First-principles data

When KLaS2 (space group R-3m, No. 166) is calculated with GGA-PBEsol (remark: without LO-TO splitting), the highest optical phonon frequency at Γ is 238 cm⁻¹.
We ran r²SCAN on benitoite (BaO9Si3Ti) (remark: without LO-TO splitting) and found that its highest optical phonon frequency at Γ is 1135 cm⁻¹.
We ran r²SCAN on BeCN2 (space group R3m, No. 160) (remark: without LO-TO splitting) and found that its highest optical phonon frequency at Γ is 1551 cm⁻¹.
We ran r²SCAN+D4 on BrClLiO2 (space group C2/m, No. 12) (remark: without LO-TO splitting) and found that its highest optical phonon frequency at Γ is 887 cm⁻¹.
When GaHPbSn (space group P3m1, No. 156) is calculated with GGA-PBEsol (remark: without LO-TO splitting), the highest optical phonon frequency at Γ is 1274 cm⁻¹.
When AlInNSb (space group P3m1, No. 156) is calculated with GGA-PBEsol (remark: without LO-TO splitting), the highest optical phonon frequency at Γ is 657 cm⁻¹.
We ran r²SCAN on Rb2TiMo3O12 (space group R32) (remark: without LO-TO splitting) and found that its highest optical phonon frequency at Γ is 943 cm⁻¹.
We ran GGA-PBEsol on half-Heusler NiSbY ([001] axis strained uniaxially by -1.5%) (remark: without LO-TO splitting) and found that its highest optical phonon frequency at Γ is 212 cm⁻¹.
When HgLiS (space group I4/mmm, No. 139) is calculated with r²SCAN (remark: without LO-TO splitting), the highest optical phonon frequency at Γ is 392 cm⁻¹.
We ran PET-OMAD-S (machine-learned potential) on Al4Pt (space group I4/mmm, No. 139) (remark: without LO-TO splitting) and found that its highest optical phonon frequency at Γ is 310 cm⁻¹.
We ran GGA-PBEsol on cubic K3Sb (space group Fm-3m, No. 225) (remark: without LO-TO splitting) and found that its highest optical phonon frequency at Γ is 116 cm⁻¹.
We ran GGA-PBEsol on AlCoRhTi (space group P4mm, No. 99) (remark: without LO-TO splitting) and found that its highest optical phonon frequency at Γ is 400 cm⁻¹.
We ran PET-OMat-S (machine-learned potential) on δ′-NTi2 (remark: without LO-TO splitting) and found that its highest optical phonon frequency at Γ is 615 cm⁻¹.
When GeSiSn2 (space group P-4m2, No. 115) is calculated with GGA-PBEsol (remark: without LO-TO splitting), the highest optical phonon frequency at Γ is 328 cm⁻¹.
We ran r²SCAN+rVV10 on Cs2Pb2ClF5 (space group Imm2) (remark: without LO-TO splitting) and found that its highest optical phonon frequency at Γ is 399 cm⁻¹.
We ran GGA-PBE on rock-salt BaS (space group Fm-3m) (remark: without LO-TO splitting) and found that its highest optical phonon frequency at Γ is 137 cm⁻¹. In the lab, BaS (Fm-3m) shows a highest zone-centre phonon of 150 cm⁻¹ (infrared reflection TO mode).